formula & symmetry & case & functional & remark & result & observed \\
\hline
C16H4F6P2Te2 & P-1 & - & HSE06+D3 & - & calculated lowest direct bandgap 1.797 eV; directionally averaged hole effective mass (harmonic mean) 1.448 m_e & - \\
ordered In0.5Ga0.5S & I4/mcm & - & DFT-r2SCAN & - & absorption cross section per unit volume of a small sphere in water from 400 to 700 nm 8.6 μm²/μm³; absorption cross section per unit volume of a small sphere in water from 700 to 1350 nm 4.0 μm²/μm³ & - \\
yttrium zinc nitride YZn3N3 & P6_3/mmc & magnesium incorporated on the yttrium sublattice, host decomposition products as atomic reservoirs & r2SCAN with HSE06 band edges & - & formation energy for EF in the middle of the band gap 0.32 eV & - \\
HfTi2Zn intermetallic & P4/mmm & - & DFT-PBEsol & - & density of states within about 0.2 eV of the Fermi energy 1.139 states/eV per atom; mean Fermi speed 2.477 10⁵ m/s; Hill-averaged shear modulus GH 48.61 GPa; polycrystalline Young's modulus (Hill) 127.8 GPa; isotropically averaged Drude plasma energy 4.087 eV; unscreened plasma energy in the basal plane 4.510 eV & - \\
FeGeF6 & P-1 & - & DFT-HSE06 & - & maximum absolute site-projected moment within Fe spheres 3.50 Bohr magnetons & - \\
Ca2ZnAl & Cmcm & - & PET-OMAD-S (machine-learned potential) & without LO-TO splitting & highest phonon wavenumber at q = 0 (without LO–TO splitting) 302 cm-1 & - \\
potassium manganese fluoride K2MnF5 & C2/c & - & r2SCAN with spin–orbit coupling & - & μ_orb of Mn (spins ∥ [0.01 0 1]) -0.026 Bohr magnetons & - \\
Ni5Pt3 intermetallic & P4/mmm & - & DFT-r2SCAN & - & theoretical density 14.54 g/cm³; decomposition energy (negative if stable) 17 meV/atom; cohesion energy 5.13 eV/atom; electronic density of states at the Fermi level N(EF) 1.22 per eV per atom & - \\
strontium magnesium molybdenum oxide Sr2MgMoO6 & I4/m & electron transport & HSE06 with spin–orbit coupling & - & (S²σ/τ)_max at T = 300 K 20 ×10¹⁰ W/(m K² s); (S²σ/τ)_max at T = 600 K 48 ×10¹⁰ W/(m K² s); (S²σ/τ)_max at T = 900 K 62 ×10¹⁰ W/(m K² s) & - \\
americium tantalum oxide Am5Ta2O12 & C2/m & - & DFT-r2SCAN & - & average Bader charge of Am 2.01 e; average Bader charge of Ta 2.93 e; average Bader charge of O -1.33 e & - \\
ThCN & C2/m & - & DFT-r2SCAN & - & second-order elastic constant C46 4.5 GPa & - \\
neodymium thulium sulfide NdTm3S6 & P2_1/m & 600 K & DFT-r2SCAN & - & third-order anharmonic force in classically sampled thermal configurations as a percent of the harmonic force 24; percent of heat-carrying phonon scattering due to four-phonon processes 8; percentage contribution of tunneling to thermal conductivity 14 & - \\
iron silicide Fe5Si3 & P6_3/mcm & double counting: fixed, bands: pbesol, kelvin: 600 & PBEsol+DMFT at 600 K with a fixed double counting, paramagnetic & - & band gap of the paramagnetic state from DMFT 0.0 eV; m*/m_band (DMFT) 2.68; electronic specific heat coefficient γ per formula unit from dynamical mean-field theory 110.5 mJ/(mol K²); largest dynamically screened local magnetic moment along a single axis in the paramagnetic phase (DMFT) 1.13 Bohr magnetons; max. local √⟨m_z²⟩ (DMFT) 2.02 Bohr magnetons & Fe5Si3 (P63/mcm): band gap 0 eV (metallic, no gap) \\
Sr2FeTeO6 & P-1 & - & r2SCAN+U & - & separation of the two highest valence bands in the VBM spin channel 1.36 eV & - \\
chalcopyrite ZnSnAs2 & I-42d & - & AM05 & - & calculated VBM–CBM gap 0.00 eV & band gap 0.7 eV (polycrystal, thermal gap from Arrhenius slope of high-temperature conductivity) \\
Se & Cmme & - & optB88-vdW & - & calculated VBM–CBM gap 0.31 eV & Se (hexagonal tellurium structure): band gap 1.8 eV (298 K) \\
TiNiCo4 intermetallic & F-43m & using the TiIrCo4 cell parameters & MACE-MPA-0 (machine-learned potential) & - & lowest optical phonon frequency at Γ (imaginary shown as negative) 77.20 cm-1 & - \\
wolframite-type GaTaO4 & P2/c & Se substituting for O (next to 1 Ga and 2 Ta), 1 in 16 & DFT-HSE06 & - & unit cell dimension a 4.729 Å; unit-cell edge length b 5.703 Å; c 5.033 Å; average distance from the dopant site to its 3 nearest neighbors 2.397 Å; change in average atomic volume 6.553 % & - \\
ordered Ba0.5Ca0.5F & R-3m & - & DFT-r2SCAN & without LO-TO splitting & highest phonon wavenumber at q = 0 (without LO–TO splitting) 311 cm-1 & - \\
Cs4AuI2Cl & P2/m & - & DFT-PBEsol & - & lowest optical phonon frequency at Γ (imaginary shown as negative) 20.09 cm-1; one-third of the trace of the high-frequency dielectric tensor 3.049; mean long-wavelength refractive index 1.746 & - \\
magnesium indium neptunium chloride MgInNpCl6 & P-31c & - & r2SCAN+rVV10 & - & net magnetic moment μ 0.44 μB/atom & - \\
lanthanum iridium telluride La4IrTe3 & P2/c & - & r2SCAN+rVV10 & - & atomic volume 32.9 Å3/atom & - \\
Ni3GaSn2 intermetallic & P6/mmm & - & DFT-r2SCAN & - & shear modulus μ 57 GPa; Young's modulus 150 GPa & - \\
silver zinc fluoride AgZnF3 & R-3 & - & r2SCAN with spin–orbit coupling & - & SOC-corrected r2SCAN band gap 1.75 eV & - \\